{"compound": "Ca2Pt7", "space_group": "R-3m", "method": "r²SCAN", "volume [Å³ per atom]": 18}
{"compound": "Pd8In2Te", "space_group": "P4/mmm", "method": "r²SCAN", "volume [Å³ per atom]": 17}
{"compound": "NaNi2IO6", "space_group": "R3", "method": "r2SCAN+U", "volume [Å³ per atom]": 11}
{"compound": "MgFeCrO4", "space_group": "Imma", "method": "r2SCAN+U", "volume [Å³ per atom]": 11}
{"compound": "C5H3NOS", "space_group": "P2_1/c", "method": "r2SCAN+rVV10", "volume [Å³ per atom]": 12}
{"compound": "spinel MnCr2S4", "space_group": "Fd-3m", "method": "revTPSS", "volume [Å³ per atom]": 18, "measured": "volume 18.45 Å³/atom (diffraction)"}
{"compound": "Y3IrNi2", "space_group": "P4/mmm", "method": "MACE-MPA-0 (machine-learned potential)", "volume [Å³ per atom]": 20}
{"compound": "strontium thiogallate", "space_group": "Fddd", "method": "LDA", "volume [Å³ per atom]": 22}